{"formula": "Y3AgIr2", "sg": "P-3m1", "xc": "DFT-LDA", "longitudinal wave velocity of the polycrystalline aggregate [km/s]": 4.213, "transverse elastic wave velocity in the polycrystal [km/s]": 2.064, "Debye temperature from elastic constants [K]": 255.5}
{"formula": "Pa3Ir", "sg": "Pnma", "xc": "DFT (r2SCAN)", "cell volume per atom [A^3/atom]": 23.6}
{"formula": "wurtzite ZnO", "case": "+0.8% biaxial strain in the (0001) plane", "xc": "PET-MAD-S 1.6 (machine-learned potential)", "cell volume per atom [A^3/atom]": 11.9, "experimental value": "unstrained ZnO (P63mc): volume = 11.90 Å³/atom (293 K, diffraction)"}
{"formula": "tetragonal Ni2AlSe2", "sg": "I4/mmm, #139", "xc": "SevenNet-l3i5 (machine-learned potential)", "softest optical mode frequency at q = 0 (negative if unstable) [cm⁻¹]": -49.17}
{"formula": "CaSnAsBr3", "sg": "P3m1", "xc": "r²SCAN+rVV10", "m_e* [m_e]": 0.17}
{"formula": "ZrTc2Sn", "sg": "Fm-3m", "xc": "PBEsol with the coupling to phonons", "γ [mJ/(mol K²)]": 20.05}
{"formula": "monoclinic K2FeH5", "sg": "Cm, #8", "xc": "hybrid DFT (HSE06)", "calculated E_gap [eV]": 2.79}
{"formula": "Th2GeN2Te2", "sg": "R-3m", "xc": "r²SCAN+rVV10", "formation energy per atom [eV per atom]": -1.43}
{"formula": "monoclinic Hf2FeSi2", "sg": "C2/m, #12", "case": "double counting: fixed, kelvin: 600", "xc": "PBEsol+DMFT at 600 K with a fixed double counting, paramagnetic", "DMFT-calculated electronic gap of the paramagnet [eV]": 0.0, "DMFT mass enhancement 1/Z": 1.2, "DMFT electronic specific heat coefficient per formula unit [mJ/(mol K²)]": 7.0, "largest screened local moment along one axis from paramagnetic DMFT [Bohr magnetons]": 0.3, "maximum instantaneous local moment along a single axis (DMFT) [Bohr magnetons]": 1.73}
{"formula": "AuI", "sg": "Cmme", "xc": "r²SCAN+rVV10", "m_e* [m_e]": 0.45}
{"formula": "hexagonal CrCuGa", "sg": "P6_3/mmc, #194", "xc": "DFT (r2SCAN)", "density ρ [g/cm3]": 7.51, "cohesive energy per atom [eV per atom]": 3.51, "electronic density of states at the Fermi level N(E_F) [per eV per atom]": 0.471}
{"formula": "cubic Sc4CuAu3", "sg": "Im-3m, #229", "xc": "PET-MAD-S 1.6 (machine-learned potential)", "remark": "doubtful: the cell and its end members may not have kept one structure", "ScAu–ScCu mixing energy (Pm-3m endmembers as reference) [meV/atom]": 3.690}
{"formula": "c-BAs", "case": "at 2.5 GPa", "xc": "DFT (PBE)", "cell volume per atom [A^3/atom]": 13.6, "experimental value": "BAs (F-43m) at ambient pressure: volume = 13.63 Å³/atom (diffraction)"}
{"formula": "hexagonal Ta2ZnC", "sg": "P6_3/mmc, #194", "xc": "DFT (r2SCAN)", "resistivity ρ at 300 K [μΩ-cm]": 38.7}
{"formula": "AlZrC2", "sg": "R-3m", "xc": "DFT (PBEsol)", "DOS within ~0.2 eV of E_F [states/eV per atom]": 0.580, "mean magnitude of the group velocity on the Fermi surface [10⁵ m/s]": 4.443, "Voigt–Reuss–Hill shear modulus [GPa]": 84.84, "Young's modulus E in the Hill approximation [GPa]": 223.6, "elastic stiffness coefficient c11 [GPa]": 382.1, "elastic stiffness coefficient c12 [GPa]": 130.6}
{"formula": "monoclinic MgAl2H8", "sg": "P2, #3", "xc": "vdW-DF-cx", "cell volume per atom [A^3/atom]": 9.3}